Calculated properties

| compound | symmetry | system | method | remark | formation energy [eV/atom] | observed |
|---|---|---|---|---|---|---|
| hexagonal La2O3 | P-3m1 | - | HSE06 | - | -3.51 | formation enthalpy = -447.3 kcal/mol |
| rhombohedral Ca2AuN | R3m, rhombohedral | - | WC | doubtful: it includes the strain energy of another functional's geometry | -0.92 | - |
| cubic MgCa3O4 | P-43m, cubic | - | SCAN | doubtful: it includes the strain energy of another functional's geometry | -2.95 | - |
| orthorhombic ordered Si0.5Ge0.4Sn0.1 | Imm2, orthorhombic | - | PBEsol | - | 0.05 | - |
| tetragonal MgCoMn2B | P4/mmm, tetragonal | - | PET-OMat-S (machine-learned potential) | - | -0.02 | - |
| orthorhombic YAl2N3 | Cmc21, orthorhombic | - | r2SCAN | - | -1.64 | - |
| orthorhombic Ag4AuSn | Amm2, orthorhombic | - | r2SCAN | - | 0.02 | - |
| tetragonal V2WIn | P4/mmm, tetragonal | - | PET-OMat-S (machine-learned potential) | - | 0.07 | - |
| rhombohedral Ag2Cd3P10 | R3m, rhombohedral | - | r2SCAN | - | -0.16 | - |
| monoclinic Hg8Zn4Se6Te3S3 | Cm, monoclinic | - | LDA | doubtful: it includes the strain energy of another functional's geometry | -0.30 | - |
| tetragonal Ta2O5 | I41/amd, tetragonal | - | r2SCAN | - | -3.09 | Ta2O5 (phase not stated): formation enthalpy = -3.011 eV/atom (298 K) |
| orthorhombic V3Li | Cmmm, orthorhombic | - | MS-B86bl | - | 0.19 | - |
| AgZn2BO4 | I-42m | - | HSE06 | - | -1.54 | - |
| tetragonal Rh7Co | I4/mmm, tetragonal | - | MACE-MPA-0 (machine-learned potential) | - | 0.03 | - |
| triclinic C14H4Br6N4 | P-1, triclinic | - | PET-MAD-S 1.6+D3(BJ) (machine-learned potential) | - | 0.04 | - |
| trigonal CaMg2AsSb | P3m1, trigonal | - | PBEsol | - | -0.81 | - |
| rhombohedral Rb3LuCl6 | R-3, rhombohedral | - | r2SCAN+rVV10 | - | -2.47 | - |
| rhombohedral ordered Hf0.25Zr0.75S2 | R-3m, rhombohedral | - | r2SCAN+D3(BJ) | - | -1.87 | - |
| tetragonal CsFe6Co14Ga10 | P-4m2, tetragonal | - | r2SCAN | - | -0.19 | - |
| orthorhombic K4GaB3C4 | Imm2, orthorhombic | - | PBEsol | - | 0.38 | - |
| hexagonal Y8Ni | P-62m, hexagonal | - | N12 | doubtful: it includes the strain energy of another functional's geometry | -0.05 | - |
| orthorhombic TlAgS | Pnma, orthorhombic | - | r2SCAN | - | -0.29 | formation enthalpy = -72.91 kJ/mol (298 K, EMF) |
| hexagonal RbAlSi | P63/mmc, hexagonal | - | PET-OMAD-S (machine-learned potential) | - | 0.02 | - |
| monoclinic Sr3Ca2HgO6 | C2/m, monoclinic | spin polarization neglected | r2SCAN | - | -2.60 | - |
| tetragonal Pd2AuIn | P4/mmm, tetragonal | - | RPA@r2SCAN | doubtful: it includes the strain energy of another functional's geometry | -0.50 | - |
| AST zeolite SiO2 | Fm-3m, cubic | - | r2SCAN | - | -3.00 | SiO2 (alpha quartz, P3121): formation enthalpy = -910.94 kJ/mol, or -3.1471 eV/atom |
| monoclinic Rb2Au2Pb | C2/c, monoclinic | - | r2SCAN | - | -0.31 | - |
| cubic KBaHgAs | F-43m, cubic | - | r2SCAN+rVV10 | - | -0.78 | - |
| monoclinic SnHfSi2O8 | C2/m, monoclinic | - | WC | doubtful: it includes the strain energy of another functional's geometry | -2.54 | - |
| rhombohedral In2B3Sb5 | R3m, rhombohedral | - | PET-OMAD-S (machine-learned potential) | - | 0.38 | - |
| monoclinic YSc3Al4Sn4 | Cm, monoclinic | - | rev-vdW-DF2 | doubtful: it includes the strain energy of another functional's geometry | -0.41 | - |
| tetragonal LaReIn5 | P4/mmm, tetragonal | - | MACE-MPA-0 (machine-learned potential) | - | -0.10 | - |